Simulation summary

- ordered MgTe₀.₇₅Se₀.₂₅ (space group P4̄3m): r2SCAN mean linear thermal expansion coefficient at 300 K 5.929 10⁻⁶/K, mean Grüneisen parameter at 300 K 0.591, heat capacity at constant pressure at 300 K 46.82 J/(mol K), entropy at 298.15 K 72.52 J/(mol K)
- A15 Nb₃Ir: PBEsol mean linear thermal expansion coefficient at 300 K 5.413 10⁻⁶/K, mean Grüneisen parameter at 300 K 1.621, heat capacity at constant pressure at 300 K 97.16 J/(mol K), entropy at 298.15 K 133.52 J/(mol K)
- pyrite-type MgTe₂: PET-OMAD-S (machine-learned potential) mean linear thermal expansion coefficient at 300 K 14.66 10⁻⁶/K, mean Grüneisen parameter at 300 K 1.289, heat capacity at constant pressure at 300 K 72.99 J/(mol K), entropy at 298.15 K 122.67 J/(mol K)
- V (space group Im3̄m): PBEsol mean linear thermal expansion coefficient at 300 K 8.135 10⁻⁶/K, mean Grüneisen parameter at 300 K 1.541, heat capacity at constant pressure at 300 K 24.59 J/(mol K), entropy at 298.15 K 30.00 J/(mol K) [experiment: linear thermal expansion coefficient = 8.3 10⁻⁶/K (286 to 373 K), Grüneisen parameter = 1.29, heat capacity = 24.7 J/(mol K) (A2), standard entropy = 28.91 J/(mol K) (bcc, 298.15 K)]
- chalcopyrite MgGeAs₂: PBEsol mean linear thermal expansion coefficient at 300 K 3.653 10⁻⁶/K, mean Grüneisen parameter at 300 K 0.400, heat capacity at constant pressure at 300 K 92.40 J/(mol K), entropy at 298.15 K 133.36 J/(mol K)
- Sc₆B₂InSn (space group Fm3̄m): PET-OMAD-S (machine-learned potential) mean linear thermal expansion coefficient at 300 K 9.020 10⁻⁶/K, mean Grüneisen parameter at 300 K 1.139, heat capacity at constant pressure at 300 K 222.9 J/(mol K), entropy at 298.15 K 292.9 J/(mol K)
- ordered Mg₀.₂₅Cd₀.₇₅As₂ (space group C222): PBEsol mean linear thermal expansion coefficient at 300 K 7.188 10⁻⁶/K, mean Grüneisen parameter at 300 K 0.573, heat capacity at constant pressure at 300 K 71.28 J/(mol K), entropy at 298.15 K 114.90 J/(mol K)
- CdCN₂ (space group C2/m): PBEsol mean linear thermal expansion coefficient at 300 K 10.26 10⁻⁶/K, mean Grüneisen parameter at 300 K 1.255, heat capacity at constant pressure at 300 K 70.76 J/(mol K), entropy at 298.15 K 84.52 J/(mol K)
- zinc-blende Si₀.₅Ge₀.₅, at a pressure of 1.5 GPa: r2SCAN mean linear thermal expansion coefficient at 300 K 3.865 10⁻⁶/K, mean Grüneisen parameter at 300 K 0.628, heat capacity at constant pressure at 300 K 21.31 J/(mol K), entropy at 298.15 K 24.33 J/(mol K)
- Cs2SiH6 (space group Fm-3m): r2SCAN (remark: doubtful) mean linear thermal expansion coefficient at 300 K 32.61 10⁻⁶/K, mean Grüneisen parameter at 300 K 1.548, heat capacity at constant pressure at 300 K 109.89 J/(mol K), entropy at 298.15 K 157.68 J/(mol K)
- Mn₃Fe (space group Pm3̄m): r2SCAN mean linear thermal expansion coefficient at 300 K 9.020 10⁻⁶/K, mean Grüneisen parameter at 300 K 2.178, heat capacity at constant pressure at 300 K 97.72 J/(mol K), entropy at 298.15 K 113.68 J/(mol K)
- ZrAl₂B₆ (space group R3̄m): PET-OMAD-S (machine-learned potential) mean linear thermal expansion coefficient at 300 K 7.358 10⁻⁶/K, mean Grüneisen parameter at 300 K 1.491, heat capacity at constant pressure at 300 K 144.36 J/(mol K), entropy at 298.15 K 111.42 J/(mol K)
- B1 CsBr: r2SCAN mean linear thermal expansion coefficient at 300 K 35.13 10⁻⁶/K, mean Grüneisen parameter at 300 K 1.535, heat capacity at constant pressure at 300 K 51.92 J/(mol K), entropy at 298.15 K 116.76 J/(mol K) [experiment: CsBr (CsCl structure, Pm-3m): linear thermal expansion coefficient = 46.7 10⁻⁶/K (270 K, optical interference); CsBr (Pm-3m): Grüneisen parameter = 1.93 (298.15 K, thermodynamic), heat capacity = 52.93 J/(mol K) (298 K), standard entropy = 113.1 J/(mol K) (298.15 K, evaluated compilation)]
- VCr₃ (space group Fm3̄m): PBEsol mean linear thermal expansion coefficient at 300 K 6.206 10⁻⁶/K, mean Grüneisen parameter at 300 K 1.530, heat capacity at constant pressure at 300 K 89.32 J/(mol K), entropy at 298.15 K 86.84 J/(mol K)
- rutile SnO2 (space group P42/mnm): PBEsol mean linear thermal expansion coefficient at 300 K 3.732 10⁻⁶/K, mean Grüneisen parameter at 300 K 0.816, heat capacity at constant pressure at 300 K 56.64 J/(mol K), entropy at 298.15 K 55.20 J/(mol K) [experiment: linear thermal expansion coefficient = 3.4 10⁻⁶/K (rutile), Grüneisen parameter = 0.88, heat capacity = 52.6 J/(mol K) (tetragonal, 298 K), standard entropy = 49 J/(mol K) (298 K)]
- KTaO₃ (space group R3̄): r2SCAN mean linear thermal expansion coefficient at 300 K 10.60 10⁻⁶/K, mean Grüneisen parameter at 300 K 1.122, heat capacity at constant pressure at 300 K 98.05 J/(mol K), entropy at 298.15 K 112.90 J/(mol K) [experiment: KTaO3 (Pm-3m): heat capacity = 100 J/(mol K) (powder, 303.15 K, differential scanning calorimetry); KTaO3 (cubic perovskite, Pm-3m): linear thermal expansion coefficient = 6.7 10⁻⁶/K (single crystal), Grüneisen parameter = 1.4 (298 K)]
- chalcopyrite BeSiAs₂: r2SCAN mean linear thermal expansion coefficient at 300 K 5.073 10⁻⁶/K, mean Grüneisen parameter at 300 K 0.719, heat capacity at constant pressure at 300 K 81.76 J/(mol K), entropy at 298.15 K 89.88 J/(mol K)
- Nb₆RhPt (space group Pm3̄): PBEsol mean linear thermal expansion coefficient at 300 K 6.064 10⁻⁶/K, mean Grüneisen parameter at 300 K 1.674, heat capacity at constant pressure at 300 K 196.72 J/(mol K), entropy at 298.15 K 276.32 J/(mol K)
- L12 TiZn₃: PET-OMAD-S (machine-learned potential) mean linear thermal expansion coefficient at 300 K 18.39 10⁻⁶/K, mean Grüneisen parameter at 300 K 1.858, heat capacity at constant pressure at 300 K 97.60 J/(mol K), entropy at 298.15 K 136.00 J/(mol K)
- fluorite CdF₂: PET-OMAD-S (machine-learned potential) mean linear thermal expansion coefficient at 300 K 17.92 10⁻⁶/K, mean Grüneisen parameter at 300 K 1.998, heat capacity at constant pressure at 300 K 69.69 J/(mol K), entropy at 298.15 K 84.75 J/(mol K) [experiment: linear thermal expansion coefficient = 22 10⁻⁶/K (fluorite, single crystal, 295 K), Grüneisen parameter = 2.45, heat capacity = 66 J/(mol K) (298 K), standard entropy = 77.4 J/(mol K) (single crystal, 298 K)]
- w-BAs: PBEsol mean linear thermal expansion coefficient at 300 K 3.698 10⁻⁶/K, mean Grüneisen parameter at 300 K 0.750, heat capacity at constant pressure at 300 K 34.36 J/(mol K), entropy at 298.15 K 31.88 J/(mol K) [experiment: BAs (F-43m): linear thermal expansion coefficient = 4.2 10⁻⁶/K (298 K, X-ray diffraction), heat capacity = 34.98 J/(mol K) (300 K, handbook value), standard entropy = 31.5 J/(mol K) (298 K); BAs (cubic, F-43m): Grüneisen parameter = 0.82]
- B2 MgSc (space group Pm3̄m): PBEsol mean linear thermal expansion coefficient at 300 K 14.39 10⁻⁶/K, mean Grüneisen parameter at 300 K 1.268, heat capacity at constant pressure at 300 K 49.02 J/(mol K), entropy at 298.15 K 63.40 J/(mol K)
- rock-salt BaO (space group Fm3̄m): LDA mean linear thermal expansion coefficient at 300 K 12.62 10⁻⁶/K, mean Grüneisen parameter at 300 K 1.710, heat capacity at constant pressure at 300 K 47.68 J/(mol K), entropy at 298.15 K 70.18 J/(mol K) [experiment: linear thermal expansion coefficient = 17.8 10⁻⁶/K (B1, 293 to 1148 K), Grüneisen parameter = 1.56, heat capacity = 11.34 cal/(mol K) (298 K), standard entropy = 72.1 J/(mol K) (cubic, 298 K)]
- ordered CaMg₀.₅Cd₁.₅Sb₂ (space group Cm): PBEsol mean linear thermal expansion coefficient at 300 K 14.41 10⁻⁶/K, mean Grüneisen parameter at 300 K 1.331, heat capacity at constant pressure at 300 K 122.95 J/(mol K), entropy at 298.15 K 215.95 J/(mol K)